DFT results

HSE06 predicts that C10H12S4 (space group P-1, triclinic) has a calculated band gap of 2.94 eV. HSE06 gives Al3N4Sc (space group R3m, rhombohedral) (ε_biax = -1.5% in the (11-20) plane) a calculated band gap of 4.18 eV. HSE06 gives Ti4ZnCoN2 (space group Amm2) (-2.4% biaxial strain in the (010) plane) a calculated band gap of 0.00 eV. HSE06 gives Ba3F4P2 (space group P4/mmm, tetragonal) a calculated band gap of 0.53 eV. HSE06 gives K2InCl5 (space group C2) (on the lattice of K2InBr5) a calculated band gap of 4.96 eV. G0W0 with spin-orbit coupling predicts that BiGaTeO6 (space group P-31c) has a calculated band gap of 3.71 eV. In the lab, BiGaTeO6 (P312) shows a band gap of 3.49 eV (298 K, UV-vis diffuse reflectance). LDA predicts that IrMnSnTi (space group F-43m, cubic) (remark: doubtful: the gap is so narrow that the bands may be crossed or inverted) has a calculated band gap of 0.10 eV. HSE06 gives Cl6MgV2 (space group C2/m, monoclinic) a calculated band gap of 4.36 eV.